| crystal | space group | case | functional | remark | result | lab value |
|---|---|---|---|---|---|---|
| orthorhombic YMnO3 | Pnma | - | DFT-HSE06 | - | calculated direct gap E$_g$^dir 2.89 eV | YMnO3 (P63cm): optical gap 1.35 eV (powder, absorption edge) |
| a-O$_{66.67}$Hf$_{33.33}$ | - | interstitial H, mean over sites, Fermi level at the valence band's top, against H2 molecules | DFT-HSE06 | this method failed its lab check; a learned potential made the glass | defect formation enthalpy in charge state +1 -3.25 eV; defect formation enthalpy in charge state -1 4.21 eV | - |
| tetragonal Ta$_2$NbW$_5$ | P$\bar{4}$m2 | - | DFT-HSE06 | - | formation enthalpy -0.08 eV atom⁻¹ | - |
| K3PaGe2O8 | P-3m1 | - | DFT-r2SCAN | - | calculated energy gap 2.65 eV | - |
| C7H10F6O3 | P21 | - | r2SCAN+rVV10 | - | calculated direct gap E$_g$^dir 6.90 eV | - |
| ZrIr | Cmcm | (001) surface, 8.6 Å film | DFT-PBEsol | - | specific surface energy 2.22 J m⁻² | - |
| monoclinic SrAl$_4$O$_7$ | C2/c | -1% uniaxial strain along [010] | rigid-ion Morse (force field) | - | volume 12.5 Å3/atom | unstrained SrAl4O7 (C2/c): volume 13.03 Å³/atom (diffraction) |
| orthorhombic BiCu$_2$O$_2$(AsO$_4$) | Pnma | - | DFT-r2SCAN | - | nearest-neighbour As–O distance 1.67 angstrom; nearest-neighbour Cu–O distance 1.91 angstrom; nearest-neighbour Bi–O distance 2.23 angstrom | - |
| LiCl(100) [Fm$\bar{3}$m] on top of BaZrO$_3$(100) [Pm$\bar{3}$m] | - | - | r2SCAN+rVV10 | - | work of separation (WoS) 0.753 J m⁻²; shortest nearest-neighbour distance across the interface 1.86 angstrom; interface dipole potential step ΔV 2.81 eV | - |
| RbLi2ScBr6 | R-3 | - | r2SCAN+rVV10 | - | electron effective mass m* 7.70 mₑ | - |
| Fr3TiTe3 | C2/m | - | r2SCAN+rVV10 | - | principal component of the electric field gradient at the titanium site 5.92 ×10²¹ V/m²; EFG asymmetry (Ti) 0.79; abs(C$_Q$) for Ti 35.4 MHz; highest Ti NQR frequency 7.07 MHz | - |
| tetragonal ZrCrB(001) | P4/nmm | 20.1 Å film | SCAN+rVV10 | - | DOS within ~0.2 eV of E$_F$ 0.563 states/eV per atom | - |
| MnV3Sb2(PO4)6 | P1 | - | r2SCAN+U | - | slope of ln(magnetic moment) vs. ln(volume) 0.00; bulk modulus B 55.7 GPa | - |
| amorphous In46Ga37Sn17 oxide | - | - | r2SCAN+rVV10 | a learned potential made the glass; this method failed its lab check; its conductivities tend to be low | κ$_{AF}$ at room temperature 0.780 W/(m K); thermal diffusivity coefficient at room temperature 0.311 mm²/s | - |
| triclinic LaNiO$_2$(O$_2$) | P$\bar{1}$ | (110) face, O termination above O and LaNi | r2SCAN+U | - | E − E$_{VBM}$ of occupied surface states 0.21 eV; mean tensile surface stress (τ$_{11}$ + τ$_{22}$)/2 0.9 N/m | - |
| monoclinic PbTi$_2$O$_5$ | C2 | gap: own | MPB, on r2SCAN | - | shortest wavelength with anomalous dispersion in a waveguide 734 nm | - |
| indium replacing silicon at the interface between MoSi$_2$(110) and Si(111) | - | 1.95×10¹⁴ per cm² | DFT-r2SCAN | an idealized interface; this method failed its lab check | electron SBH 0.30 eV; φ$_B$,p 0.48 eV | - |
| triclinic Mg$_4$ZrN$_4$ | P$\bar{1}$ | - | DFT-r2SCAN | - | mass density 3.53 g/cc; signed distance to the hull of all other phases (positive above) 115 meV per atom; cohesive energy per atom 4.63 eV atom⁻¹ | - |
| cubic Hf$_6$Zn$_{23}$Si | Fm$\bar{3}$m | - | DFT-r2SCAN | - | incompressibility 118 GPa | - |
| cubic Hf$_3$Si | Pm$\bar{3}$n | - | DFT-r2SCAN | - | calculated band gap including spin-orbit coupling 0.00 eV | - |
| Ag2Te2Se | P-1 | neutral H interstitial, 30-atom cell, from the pure elements | DFT-PBEsol | - | defect formation energy 0.40 eV | - |
| tetragonal IrPd$_3$ | I4/mmm | - | DFT-r2SCAN | - | calculated energy gap 0.00 eV | - |
| RhPd3In3Ga | P4/nmm | - | DFT-r2SCAN | - | volume 16.4 Å3/atom | - |
| monoclinic Ba$_3$Si$_2$P$_4$ | C2/c | at 300 K | r2SCAN+rVV10 | - | median MFP of heat-carrying phonons 25 nm; median group velocity of heat-carrying phonons 2.1 km/s; median lifetime of heat-carrying phonons 11 ps | - |
| a-(Al$_2$O$_3$)$_{0.6}$(SiO$_2$)$_{0.4}$ | - | - | r2SCAN+rVV10 | a learned potential made the glass | ρ 3.009 g/cc; modulus of elasticity in tension 140.572 GPa; average cation CN 4.473; mean nearest-neighbour bond distance 1.774 angstrom; formation energy per atom -3.127 eV atom⁻¹ | - |
| Ti5Si3 on Si(001), with segregated W | - | - | r2SCAN with HSE06 band edges | this method failed a lab check: a barrier's change on adding atoms | electron barrier height 0.279 eV; hole barrier height 0.840 eV | - |
| Au2TeS | Cm | - | DFT-r2SCAN | - | total magnetic moment per atom 0.00 μB per atom | - |
| La2Ir2AsPO2 | P4mm | - | DFT-r2SCAN | - | volume 17.8 Å3/atom | - |
| tetragonal Sn$_2$TiO$_4$ | P4$_2$/mbc | Si replacing Ti, 1 in 4 | DFT-HSE06 | - | calculated maximum gap around the Fermi energy 1.921 eV; calculated gap between the highest occupied and lowest unoccupied levels 1.921 eV | Sn2TiO4 (P42/mbc): optical gap 1.5 eV (roughly, the onset of the photovoltage, at an unstated temperature, by surface photovoltage spectroscopy, on a powder) |
| Ni5Ru2 | C2/c | (31-2) surface | DFT-r2SCAN | - | workfunction 4.80 eV | - |
| Cu2ZrF8 | I222 | - | r2SCAN+U | - | volume 12.3 Å3/atom | - |
| Co5Ge3 | Cmmm | (110) surface, ending in half a plane of CoGe over Co | DFT-r2SCAN | - | perpendicular relaxation of the outermost germanium atoms away from the slab's central plane 0.02 angstrom; perpendicular relaxation of the outermost cobalt atoms away from the slab's central plane -0.33 angstrom | - |